- CaCu2O4 (#88): r2SCAN vibrational entropy S_vib at T = 50 K 4.9 J/(mol K), vibrational entropy S_vib at T = 100 K 24.5 J/(mol K), vibrational entropy S_vib at T = 200 K 75.6 J/(mol K), vibrational entropy S_vib at T = 298 K 122.5 J/(mol K), vibrational entropy S_vib at T = 600 K 226.1 J/(mol K), vibrational entropy S_vib at T = 1000 K 310.8 J/(mol K)
- Zr8C3N4 (#12): r2SCAN energy above the convex hull 24 meV/atom, cohesive energy Ec 7.33 eV/atom, D(EF) 0.18 per eV per atom, unrenormalized Sommerfeld coefficient γ0 6.1 mJ/(mol K²), crystallographic density Dx 6.82 g/cc
- Ag4PuF10 (#87): r2SCAN+U energy above the convex hull 23 meV/atom, D(EF) 0.47 per eV per atom, unrenormalized Sommerfeld coefficient γ0 16.7 mJ/(mol K²), crystallographic density Dx 6.82 g/cc, DOS at the Fermi level (SOC included) 0.48 per eV per atom
- Mg6CuIn3 (#11): r2SCAN energy above the convex hull 87 meV/atom, cohesive energy Ec 2.18 eV/atom, D(EF) 0.37 per eV per atom, unrenormalized Sommerfeld coefficient γ0 8.6 mJ/(mol K²), crystallographic density Dx 4.18 g/cc
- RhPdAuBi (#216): r2SCAN energy above the convex hull 118 meV/atom, cohesive energy Ec 3.86 eV/atom, D(EF) 0.74 per eV per atom, unrenormalized Sommerfeld coefficient γ0 7.00 mJ/(mol K²), crystallographic density Dx 14.41 g/cc, formation enthalpy with spin-orbit coupling 0.013 eV/atom
- NbV2O7 (#205): r2SCAN+U energy above the convex hull 52 meV/atom, D(EF) 0.30 per eV per atom, unrenormalized Sommerfeld coefficient γ0 7.1 mJ/(mol K²), crystallographic density Dx 3.04 g/cc
- VSe2 (R3m), on the lattice of TaSe2: PBEsol+DMFT linear specific heat coefficient γ 16.533 mJ/(mol K²)
- ScZr2Pd3 (#123): r2SCAN energy above the convex hull 71 meV/atom, cohesive energy Ec 5.30 eV/atom, D(EF) 0.81 per eV per atom, unrenormalized Sommerfeld coefficient γ0 11.46 mJ/(mol K²), crystallographic density Dx 8.26 g/cc
- HfCo2In (#71): PBEsol+DMFT linear specific heat coefficient γ 30.520 mJ/(mol K²)
- NiSbAs (#14): PBEsol+DMFT linear specific heat coefficient γ 3.468 mJ/(mol K²)
- Mg3Se2S (#71): r2SCAN vibrational entropy S_vib at T = 50 K 12.0 J/(mol K), vibrational entropy S_vib at T = 100 K 52.8 J/(mol K), vibrational entropy S_vib at T = 200 K 129.0 J/(mol K), vibrational entropy S_vib at T = 298 K 182.4 J/(mol K), vibrational entropy S_vib at T = 600 K 283.2 J/(mol K), vibrational entropy S_vib at T = 1000 K 358.8 J/(mol K)
- CH4LiN3 (#14): r2SCAN+rVV10 constant-volume heat capacity at 50 K 11.7 J/(mol K), constant-volume heat capacity at 100 K 32.4 J/(mol K), constant-volume heat capacity at 200 K 64.8 J/(mol K), constant-volume heat capacity at 298 K 91.8 J/(mol K), constant-volume heat capacity at 600 K 144.0 J/(mol K), constant-volume heat capacity at 1000 K 175.5 J/(mol K)
- Pa2CHTe2 (#72): r2SCAN energy above the convex hull 13 meV/atom, cohesive energy Ec 5.40 eV/atom, D(EF) 0.49 per eV per atom, unrenormalized Sommerfeld coefficient γ0 6.96 mJ/(mol K²), crystallographic density Dx 9.71 g/cc, formation enthalpy with spin-orbit coupling -0.872 eV/atom
- YPdPtIn (#186): r2SCAN energy above the convex hull 0.0 meV/atom, cohesive energy Ec 5.07 eV/atom, D(EF) 0.58 per eV per atom, unrenormalized Sommerfeld coefficient γ0 5.44 mJ/(mol K²), crystallographic density Dx 10.39 g/cc, formation enthalpy with spin-orbit coupling -0.976 eV/atom
- SmZn12 (I4/mmm): r2SCAN constant-volume heat capacity at 50 K 126 J/(mol K), constant-volume heat capacity at 100 K 238 J/(mol K), constant-volume heat capacity at 200 K 298 J/(mol K), constant-volume heat capacity at 298 K 312 J/(mol K), constant-volume heat capacity at 600 K 321 J/(mol K), constant-volume heat capacity at 1000 K 324 J/(mol K)
- (HfO2)0.743(Nb2O5)0.138(Sc2O3)0.06(ZrO2)0.06 glass: r2SCAN+rVV10 (remark: a learned potential made the glass) vibrational entropy at 300 K 2.37 k_B per atom, zero-point energy (ZPE) 69.1 meV/atom
- Fe4Ir2GaGe (#115): r2SCAN energy above the convex hull 37 meV/atom, cohesive energy Ec 5.16 eV/atom, D(EF) 0.56 per eV per atom, unrenormalized Sommerfeld coefficient γ0 10.48 mJ/(mol K²), crystallographic density Dx 12.04 g/cc, formation enthalpy with spin-orbit coupling -0.200 eV/atom
- UPb3 (#221): r2SCAN energy above the convex hull 0.0 meV/atom, cohesive energy Ec 3.62 eV/atom, D(EF) 0.62 per eV per atom, unrenormalized Sommerfeld coefficient γ0 5.84 mJ/(mol K²), crystallographic density Dx 12.44 g/cc, formation enthalpy with spin-orbit coupling -0.163 eV/atom [experiment: Sommerfeld coefficient 110 mJ/(mol K²), density 12.98 g/cm³ (AuCu3 type, calculated from X-ray lattice constant), formation enthalpy -80.01 kJ/mol (298 K, direct reaction)]
- Y3Si2 (#71): r2SCAN energy above the convex hull 110 meV/atom, cohesive energy Ec 5.04 eV/atom, D(EF) 0.61 per eV per atom, unrenormalized Sommerfeld coefficient γ0 7.20 mJ/(mol K²), crystallographic density Dx 4.46 g/cc
- Ru2NbGa (#123): r2SCAN energy above the convex hull 108 meV/atom, cohesive energy Ec 5.94 eV/atom, D(EF) 0.37 per eV per atom, unrenormalized Sommerfeld coefficient γ0 3.52 mJ/(mol K²), crystallographic density Dx 10.33 g/cc
- Ba2Rh3 (#64): r2SCAN cohesive energy Ec 4.28 eV/atom, D(EF) 0.58 per eV per atom, unrenormalized Sommerfeld coefficient γ0 6.85 mJ/(mol K²), crystallographic density Dx 7.94 g/cc
- PdAu3Cu4Sn4 (I4mm): PBEsol+DMFT linear specific heat coefficient γ 8.88 mJ/(mol K²)
- WRuCoPd (Pmmm): PBEsol+DMFT linear specific heat coefficient γ 18.160 mJ/(mol K²)
- Ba2Ga5Ge (#63): r2SCAN energy above the convex hull 67 meV/atom, cohesive energy Ec 3.26 eV/atom, D(EF) 0.30 per eV per atom, unrenormalized Sommerfeld coefficient γ0 5.68 mJ/(mol K²), crystallographic density Dx 5.77 g/cc